Computed values

Q: What does PET-OMat-S (machine-learned potential) give for Ti4CuGaN2 in P-6m2?
A: The c44 is 72.05 GPa, the Poisson's ratio from the Hill-averaged bulk and shear moduli is 0.265, the polycrystalline longitudinal elastic wave velocity vl is 6.705 km s⁻¹, the transverse sound velocity vt of the polycrystalline aggregate is 3.792 km s⁻¹ and the Debye characteristic temperature from elastic data is 535.6 K.

Task: estimate the r2SCAN meta-GGA result for the (0 0 1) Ti2Rh surface in I4/mmm (Ti-terminated, with Ti beneath).
Answer: vacuum work function 3.54 eV

Task: estimate the r2SCAN meta-GGA result for BaCeGeO5 in C2/c.
Answer: formation energy -2.90 eV per atom

Task: estimate the r²SCAN+rVV10 result for C2H4N2O2 in P21/c.
Answer: energy above the convex hull 459 meV/atom, E_coh 4.23 eV per atom and D_calc 1.68 g/cm3

Q: What does DFT-LDA give for ScSe5 in Cmcm?
A: The modulus of rigidity is 10 GPa and the elastic modulus (E) is 28 GPa.

Q: What does PET-OMAD-S (machine-learned potential) give for PbSi6CGe6 in Cm?
A: The wavenumber of the lowest-lying optical phonon at the Brillouin zone centre (negative if imaginary) is 33.37 cm-1.

Task: estimate the AM05 result for LiYNiSi in F-43m.
Answer: directionally averaged hole effective mass (harmonic mean) 0.396 m0, c11 190.5 GPa and c12 68.19 GPa

Q: What does r²SCAN+rVV10 give for strontium germanate (10-1)/silica(110) (I-42d)?
A: The work of separation is 1.11 J m-2, the shortest interatomic distance across the interface is 1.61 Å and the interface dipole Δ is -0.16 eV.

Task: estimate the DFT-LDA result for molybdenum triboride in R-3m.
Answer: average volume per atom 8.8 A^3/atom

Task: estimate the Boltzmann equation in r²SCAN+rVV10, with Cl's mass set to 40 result for Sr2PCl in R-3m (temperature: 300, mass of: Cl, mass: 40.0).
Answer: coherence fraction κC/(κP + κC) at 300 K from r2SCAN BTE calculations with one element's mass modified 2.92 %, four-phonon scattering fraction for heat-carrying modes at 300 K from the Boltzmann transport equation with r2SCAN and an altered atomic mass for one element 23.7 %, mean free path above which phonons carry half of the heat at 300 K (Boltzmann transport equation, r²SCAN, altered mass for one element) 14.3 nm, a-axis lattice thermal conductivity κ_lat at 300 K with mass substitution on one element (r2SCAN, phonon BTE) 3.29 W/mK, r2SCAN lattice thermal conductivity κ_lat in the b direction at 300 K from the Boltzmann transport equation with one element's mass altered 3.29 W/mK and κL along c at 300 K (r2SCAN BTE, mass of one atomic species changed) 1.62 W/mK

Q: What does HSE06 hybrid DFT give for Cu2MgSiS4 in I-42m (cell parameters taken from Cu2CdSiS4)?
A: The calculated smallest valence-to-conduction band gap at the same k-point is 2.852 eV.
Measurements on unstrained Cu2MgSiS4 (orthorhombic, Pmn21) find a band gap of 3.2 eV.

Q: What does DFT (PBEsol) give for BaSbO3 in C2/m (+0.75% uniaxial strain parallel to [001])?
A: The calculated smallest valence-to-conduction band gap at the same k-point is 1.596 eV.
In experiments on unstrained BaSbO3 (breathing-distorted cubic perovskite, Fm-3m), the smallest direct gap is 2.54 eV (powder, 300 K, diffuse reflectance spectroscopy).

Q: What does r2SCAN meta-GGA give for KEuCr2O8 in C2/m?
A: The effective density of states in the valence band at 300 K is 4.5e+20 per cm³, the energy separation to the next valence band of the same spin is 0.01 eV and the absolute energy difference between the majority- and minority-spin VBMs is 0.38 eV.

Q: What does r2SCAN meta-GGA give for Ca2PdN in Cmcm (remark: metallic, and in good metals electrons carry most of the heat)?
A: The bulk/shear modulus ratio is 2.15, the longitudinal sound velocity is 4.78 km s⁻¹, the speed of sound (transverse waves) is 2.56 km s⁻¹, the average sound speed v_avg is 2.86 km s⁻¹, the Debye characteristic temperature is 320 K and the κL,min is 0.78 W/mK.

Q: What does r2SCAN meta-GGA give for TiCo3Ga2 in P4/mmm?
A: The real part of the dielectric function at 633 nm is 12 and the imaginary permittivity ε″ at 633 nm is 21.

Task: estimate the WC result for LaPtCu2 in R3m (on the lattice of LaNiCu2).
Answer: calculated bandgap 0.00 eV

Q: What does r²SCAN+U give for Cs3UBr6 in P21/c?
A: The volume magnetization μ0M is 0.076 T.

Q: What does r2SCAN meta-GGA give for ZrCuAuIn in F-43m?
A: The volume-normalized absorption cross section of a small nanosphere in water (400–700 nm) is 13 μm²/μm³ and the volume-normalized absorption cross section of a small nanosphere in water (700–1350 nm) is 6.2 μm²/μm³.

Q: What does r2SCAN meta-GGA give for IrPtZnGa in F-43m?
A: The formation energy is -0.46 eV per atom.

Q: What does HSE06 hybrid DFT give for CaZrP2 in R-3m?
A: The calculated bandgap is 0.00 eV.

Q: What does r²SCAN with HSE06 band edges give for substitutional Zr on the La site in triclinic La2W2O9 (Wyckoff site 2i, x = 0.34, y = 0.85, z = 0.74) (remark: further charges may be stable)?
A: The (0/+) defect level above the top of the valence band is 3.60 eV and the (0/+) defect level below the bottom of the conduction band is 0.89 eV.

Q: What does r2SCAN meta-GGA give for Sc5Mg4Zr in P4/mmm?
A: The Sc 3d partial density of states at the Fermi level per eV per Sc atom is 1.28 and the Zr 4d partial density of states at the Fermi level per eV per Zr atom is 1.12.

Q: What does r2SCAN meta-GGA give for Cr2RhIr in Pmmm?
A: The Curie–Weiss θ is -861 K.

Task: estimate the r2SCAN meta-GGA result for Ni2Zn3Si in Fd-3m.
Answer: Ni–Si nearest-neighbor distance 2.31 Å and Ni–Zn nearest-neighbor distance 2.46 Å

Task: estimate the HSE06 hybrid DFT result for TlY(BO3)2 in R-3.
Answer: average volume per atom 11.7 A^3/atom

Task: estimate the HSE06 + SOC result for conduction-band electrons in mercury telluride in F-43m.
Answer: thermopower at 600 K for a doping level of 1e+18 cm⁻³ -66 uV/K and thermopower at 600 K for a doping level of 1e+19 cm⁻³ -82 uV/K

Q: What does HSE06 + SOC give for CdSnAsP in Cc?
A: The undoped Seebeck coefficient at 600 K is -455 uV/K and the undoped Seebeck coefficient at 900 K is -292 uV/K.

Task: estimate the r²SCAN+rVV10 with HSE06 band edges result for Fddd Sc2S3(001) on R-3m Cs2O(0001).
Answer: valence band offset Ev(Sc2S3) − Ev(Cs2O) -1.20 eV and conduction band offset Ec(Sc2S3) − Ec(Cs2O) -1.54 eV

Q: What does DFT (PBEsol) give for RbK2ScCl6 in R-3?
A: The static relative permittivity is 6.1.

Task: estimate the r²SCAN+rVV10 result for C20H10F2N2O2 in P-1.
Answer: average volume per atom 10.2 A^3/atom
Experimentally, it has a volume of 10.04 Å³/atom (300 K, diffraction).

Task: estimate the r2SCAN meta-GGA result for La2CuZnAs2O2 in P-4m2.
Answer: volume-normalized absorption cross section of a small nanosphere in water (400–700 nm) 2.4 μm²/μm³ and volume-normalized absorption cross section of a small nanosphere in water (700–1350 nm) 12 μm²/μm³

Q: What does r²SCAN+SOC give for Si4GeSn3 in Cmm2?
A: The DOS near EF (about ±0.4 eV) is 0.049 states/eV per atom.